We ran r2SCAN meta-GGA on double hexagonal close-packed cerium and found that its shear modulus μ is 28.1 GPa, its E-modulus is 67.2 GPa, its lateral contraction ratio ν is 0.20, its crystal density is 9.01 g/cc, its bulk modulus B is 36.7 GPa and its universal elastic anisotropy index is 0.50. Measurements on Ce (Fm-3m) find a Young's modulus of 30.3 GPa (polycrystal, 298 K), a density of 6.8 g/cm³ (288 to 293 K) and a bulk modulus of 19.8 GPa (ultrasonic velocities). Measurements on Ce (γ, Fm-3m) find a shear modulus of 12.1 GPa. Measurements on Ce (γ, fcc, Fm-3m) find a Poisson's ratio of 0.248 (298 K).

When V₄OF₁₁ (C2, No. 5) is calculated with r2SCAN+U shifted to the HSE06 gap, the calculated absorption onset relative to the band gap is 0.23 eV, the E_onset (direct absorption, α = 10/μm) is 2.59 eV, the linear absorption coefficient (direct transitions, 589 nm) is 0.00 per μm and the ideal solar cell efficiency η (thickness L = 0.5 μm, direct absorption) is 15.7 %.

When AlInO₃ (R3c, No. 161) (-1% isotropic strain within the (0001) plane) is calculated with DD-r2SCANH, the calculated minimum direct band gap is 5.501 eV.

When Li₂Si (R-3m, No. 166) is calculated with r2SCAN meta-GGA, the phonon contribution to the basal-plane electrical resistivity at 300 K is 13.43 μΩ cm, the c-axis resistivity due to electron-phonon scattering at 300 K is 49.70 μΩ cm, the λ_e-ph is 0.263 and the electron mean free path (EMFP) at 300 K is 13.37 nm.

We ran r2SCAN meta-GGA on Ga₅CuLa (P4/mmm, No. 123) and found that its average net Bader charge per La atom is 1.25 e, its average net Bader charge per Cu atom is -0.38 e and its average net Bader charge per Ga atom is -0.17 e.

When Sn2GeSi (Pmm2) (+0.75% biaxial strain in the (001) plane) is calculated with GFN1-xTB (tight binding), the energy difference ΔE with respect to the unstrained lattice is 0.689 meV atom⁻¹ and the mean biaxial stress (tension positive) is 0.553 GPa.

We ran r2SCAN+rVV10 on Pu2Se3 (Pnma) and found that its electronic DOS at the Fermi energy is 0.050 per eV per atom.

We ran r2SCAN meta-GGA on AgCu₄Zr (F-43m, No. 216) and found that its interband imaginary permittivity ε″ at 0.5 eV is 39, its interband imaginary permittivity ε″ at 0.75 eV is 60, its interband imaginary permittivity ε″ at 1 eV is 42, its interband imaginary permittivity ε″ at 1.25 eV is 35, its interband imaginary permittivity ε″ at 1.5 eV is 35 and its interband imaginary permittivity ε″ at 2 eV is 24.

When Ni₃Se₂(10-11) deposited on PdSe₂(001) is calculated with r2SCAN+rVV10 with HSE06 band edges (remark: this method failed a lab check: a barrier's change between two metals on one substrate), the Schottky barrier to the valence band is 0.30 eV.

When Mo on As's site in AgSnO(AsO4) (C2/c) (in equilibrium with the phases into which the crystal would decompose) is calculated with r2SCAN with HSE06 band edges (remark: further charges may be stable), the defect formation enthalpy with the Fermi energy at midgap is 0.64 eV.

When Zn₁₂CuHf₃ (P4/mmm, No. 123) is calculated with r2SCAN meta-GGA, the interband imaginary permittivity ε″ at 3 eV is 12 and the interband imaginary permittivity ε″ at 5 eV is 11.

We ran r2SCAN meta-GGA on V₄Cu₃Se₈ (Cm, No. 8) and found that its Cu–Se nearest-neighbor distance is 2.32 Å and its V–Se nearest-neighbor distance is 2.45 Å.

We ran MACE-MPA-0 (machine-learned potential) on YTi2Co2 (Fmmm) and found that its atomic volume is 17.2 Å3/atom.

When ZnIr₂Mg (C2/m, No. 12) is calculated with r2SCAN meta-GGA, the reflectance at 450 nm is 61 %, the reflectance at 550 nm is 57 %, the reflectance at 633 nm is 56 % and the reflectance at 650 nm is 56 %.

When AlVHf₂ (P4/mmm, No. 123) is calculated with r2SCAN meta-GGA, the reflectance at 450 nm is 55 %, the reflectance at 550 nm is 52 %, the reflectance at 633 nm is 51 % and the reflectance at 650 nm is 51 %.

When La3Cu4In7 (C2/m) is calculated with r2SCAN meta-GGA, the atomic volume is 22.7 Å3/atom.

We ran r2SCAN+rVV10 on C₁₂H₁₀Br₂N₂Zn (P-1, No. 2) and found that its Pugh's ductility index (B/G) is 2.62, its speed of longitudinal sound waves is 2.92 km/s, its S-wave velocity V_S is 1.47 km/s, its average acoustic velocity is 1.65 km/s, its θ_D is 216 K and its glass limit of κ_lat is 0.63 W/m-K.

We ran r2SCAN+U on CoMnTeO6 (P42nm) (at 300 K) and found that its median mean free path of heat-carrying phonons is 82 nm, its median group velocity v_g of the heat carriers is 3.9 km/s and its median phonon scattering time for heat-carrying modes is 19 ps.

We ran r2SCAN+rVV10 on monolayer WS2 on As(0001) and found that its ideal work of separation (unrelaxed) is 0.264 J m⁻², its out-of-plane spacing between the 2D layer and the electrode is 3.40 Å, its contact work function is 4.53 eV and its vacuum-level shift ΔE_vac upon sheet adsorption is -0.0858 eV.

When MnCo2Ga3 (P4/mmm) is calculated with r2SCAN, from the optical spectrum, the ħω_p (Drude) is 3.40 eV.

When SnAlFe (I4mm, No. 107) (+2.25% isotropic strain within the (001) plane) is calculated with LAK (remark: doubtful), the atomic volume is 17.4 Å3/atom.

We ran DFT (PBEsol) on ZnCdMgTe₃ (P6₃mc, No. 186) and found that its orientationally averaged effective hole mass (harmonic average) is 0.263 mₑ, its Voigt–Reuss–Hill shear modulus is 14.83 GPa, its Hill Young's modulus E_H is 39.78 GPa, its elastic stiffness c11 is 62.42 GPa and its elastic stiffness c12 is 33.07 GPa.

When CoPdO₂ delafossite (+0.5% uniaxial strain parallel to [0001]) is calculated with DFT (PBEsol), the resistivity ρ at 300 K is 4.5 μΩ cm. Experiment gives unstrained CoPdO2 (R-3m) a resistivity of 1070 μΩ cm (single crystal, along c, 300 K).

When NaSiB₃ (Pnma, No. 62) (carriers: electrons) is calculated with PBEsol, with the gap widened to HSE06's, the optical dielectric constant ε_∞ with the gap opened to match HSE06 is 10.2 and the static permittivity ε_s (HSE06-corrected band gap) is 13.1.